Calculated properties

| Formula | Space group | System | Functional | Mean atomic volume [A^3/atom] | measured |
|---|---|---|---|---|---|
| La8IrRuZn6 | Cmmm | at 1 GPa | PET-OMAD-S (machine-learned potential) | 23.8 | - |
| CaPbF6 (calcium hexafluoroplumbate(IV)) | R-3 | - | DFT (r2SCAN) | 12.5 | - |
| Ca4NiCu | C2/c | - | DFT (r2SCAN) | 28.2 | - |
| Y2WO6 (yttrium oxytungstate) | P2/c | - | DFT (r2SCAN) | 12.4 | Y2WO6 (P212121): volume = 12.98 Å³/atom (diffraction) |